PBEsol, from the Fermi surface gives ThPaPt2 in P21/c an average Drude plasma frequency of 2.13 eV.
PBEsol gives low quartz (silicon dioxide) (+2.4% isotropic strain within the (0001) plane) a computed minimum direct energy gap of 5.908 eV. As measured, unstrained SiO2 (P42/mnm) has an optical gap of 8.75 eV (single crystal, 290 K, optical absorption threshold).
r2SCAN+D4 predicts that Zr2PNI2 in P21/m (remark: or more) has a m*e along the heaviest axis of 50 m₀.
r²SCAN predicts that LiYAu2P2 in P-3m1 has a net magnetization of 0.00 μB/atom.